We ran GGA-PBEsol on chalcopyrite CdSiAs2 [I-42d] and found that its calculated E$_g$^dir is 0.592 eV. As measured, it has a band gap of 1.6 eV. When orthorhombic CoO$_3$Y is calculated with r2SCAN+U, the r.m.s. amplitude of vibration of yttrium parallel to the a axis at 298 K is 0.060 Å, the rms vibrational amplitude of Y in the b direction at 298 K is 0.060 Å, the rms vibrational amplitude of yttrium in the c direction at 298 K is 0.063 Å, the r.m.s. amplitude of vibration of cobalt parallel to the a axis at 298 K is 0.051 Å, the rms vibrational amplitude of Co in the b direction at 298 K is 0.049 Å and the rms vibrational amplitude of cobalt in the c direction at 298 K is 0.051 Å.